First-principles data

According to DFT-r2SCAN, Sr3H5Cl (Cmcm, #63) has a cell volume per atom of 17.0 Å³ per atom. At the r2SCAN+rVV10 level, (H3O)Ga(H5O2)F5·2H2O (Pc, #7) shows a cell volume per atom of 8.3 Å³ per atom. Measurements on unstrained C6H18AlCl3N2 (Pnma) find a volume of 10.38 Å³/atom (203 K, diffraction). According to PET-OMAD-S+D3(BJ) (machine-learned potential), C6H18AlCl3N2 (Pnma) (+1% uniaxial strain along [100]) has a cell volume per atom of 9.4 Å³ per atom. According to DFT-PBEsol, VFe3 (Pm-3m) (remark: doubtful) has a cell volume per atom of 10.7 Å³ per atom. At the r2SCAN+U level, NiAlTeO6 (Pc, #7) shows a cell volume per atom of 9.9 Å³ per atom. When C15H26O3S (P1) is measured, the volume is 8.56 Å³/atom (293 K, diffraction). At the r2SCAN+rVV10 level, C15H26O3S (P1, #1) shows a cell volume per atom of 7.9 Å³ per atom. At the r2SCAN+rVV10 level, C6H18MnN4Se3Sn (P-1, #2) shows a cell volume per atom of 10.5 Å³ per atom. According to PET-OMat-S (machine-learned potential), Ti3VSi2N2 (P-3m1) has a cell volume per atom of 12.1 Å³ per atom. At the DFT-r2SCAN level, Mg2Te3O8 (C2/c, #15) shows a cell volume per atom of 14.6 Å³ per atom. According to DFT-r2SCAN, InGaAlN3 (P3m1, #156) has a cell volume per atom of 12.4 Å³ per atom. According to DFT-r2SCAN, Sr2RuCuZn6 (C2/m, #12) (under biaxial strain of +2% in the (001) plane) has a cell volume per atom of 20.8 Å³ per atom. At the HISS level, Sc4Au3Tl (R-3m, #166) (under an applied pressure of 3 GPa) shows a cell volume per atom of 19.8 Å³ per atom.